r²SCAN+rVV10 run on rhombohedral ordered NaHg0.5Zn0.5Br3 (space group R32) finished: m_e* (DOS) = 0.54 m₀, N_c at 300 K = 9.9e+18 per cm³, energy separation to the next conduction band = 1.58 eV, hole effective mass m_h* = 1.7 m₀, hole DOS mass m_dh = 3.8 m₀, effective density of states in the valence band at 300 K = 1.8e+20 per cm³
DFT (r2SCAN) run on orthorhombic MnCoGe (001) surface (space group Pnma), top layer Mn, then Ge finished: perpendicular relaxation of the outermost manganese atoms away from the slab's central plane = -0.25 angstrom
hybrid DFT (HSE06) run on K6BrCl5 (space group C2/m) finished: calculated band gap E_g = 6.28 eV
DFT (r2SCAN) run on Hf2SnB (space group R-3m) finished: V_zz(B) = 0.08 ×10²¹ V/m², B-site field-gradient asymmetry parameter = 0.00, unsigned quadrupole coupling constant (QCC) of B = 0.078 MHz, position of the highest-frequency peak in the boron NQR spectrum = 0.039 MHz
DFT (r2SCAN) run on rhombohedral ordered Mg0.25Hg0.5Zn0.25S (space group R3m) finished: D_calc = 5.478 g/cc, average distance from each atom to its closest neighbor = 2.435 angstrom, a-axis lattice constant = 4.040 angstrom, c-axis length = 39.82 angstrom, average Mg-site bond length (4 nearest neighbors) = 2.450 angstrom
DFT (r2SCAN) run on tetragonal ZrNi6In (space group P4/mmm) finished: V_zz(Zr) = 1.68 ×10²¹ V/m², Zr-site field-gradient asymmetry parameter = 0.00, unsigned quadrupole coupling constant (QCC) of Zr = 7.17 MHz, position of the highest-frequency peak in the zirconium NQR spectrum = 2.15 MHz, V_zz(In) = -0.14 ×10²¹ V/m², In-site field-gradient asymmetry parameter = 0.00
DFT (r2SCAN) run on orthorhombic Ti3Mo2Ir (space group Cmmm) finished: V_zz(Mo) = -0.65 ×10²¹ V/m², unsigned quadrupole coupling constant (QCC) of Mo = 0.347 MHz, position of the highest-frequency peak in the molybdenum NQR spectrum = 0.102 MHz
r²SCAN+rVV10 run on orthorhombic La3IrSb (space group Pnma) finished: average La Bader charge = 1.27 e, average Ir Bader charge = -2.11 e, average Sb Bader charge = -1.71 e
DFT (r2SCAN) run on tetragonal Sc4IrPd3 (space group P4/mmm) finished: on-site magnetic moment m_Ir = 0.07 μ_B
hybrid DFT (HSE06) run on YSiTe3 (space group R-3) finished: calculated band gap E_g = 1.60 eV
PET-MAD-S 1.6 (machine-learned potential) run on cubic RhBiSe (space group P213) finished: lowest zone-center optical phonon frequency (negative if imaginary) = 75.56 cm-1, directionally averaged lattice thermal conductivity κ_L at 300 K = 9.947 W/(m K), orientation-averaged phonon thermal conductivity at 300 K for isotopically pure material = 10.08 W/(m K)
r²SCAN+rVV10 run on triclinic C12H18O7 (space group P-1) finished: energy above the convex hull = 182 meV per atom, energy of cohesion = 4.63 eV/atom, D_calc = 1.41 g/cc
hybrid DFT (HSE06) run on monoclinic FrY5S8 (space group C2/m) finished: calculated band gap E_g = 3.09 eV
MACE-MPA-0 (machine-learned potential) run on rhombohedral KAg3S2 (space group R-3m) finished: E_f = -0.25 eV/atom
r²SCAN + SOC run on Sr2ZnAs2 (space group Cmc21), electrons (remark: The undoped crystal's own electrons and holes change the coefficient by 10 μV/K or more up to 10¹⁸ per cm³ at 900 K, and the second set's often at heavier doping and lower temperature too. Those values hang on the gap, and on giving electrons and holes the same relaxation time. r2SCAN usually makes a gap too narrow. HSE06 gives these bands a gap of 1.12 eV) finished: largest ratio of power factor to scattering time at 300 K with a thermopower of at least 100 μV/K in magnitude = 1.5 ×10¹⁰ W/(m K² s), largest ratio of power factor to scattering time at 600 K with a thermopower of at least 100 μV/K in magnitude = 9.9 ×10¹⁰ W/(m K² s), largest ratio of power factor to scattering time at 900 K with a thermopower of at least 100 μV/K in magnitude = 20 ×10¹⁰ W/(m K² s)
r²SCAN+rVV10 run on cubic plutonium arsenide (PuAs) (space group Fm-3m) finished: largest sphere-integrated spin magnetic moment = 4.79 μ_B [observed: ordered moment 0.67 μB (for Pu)]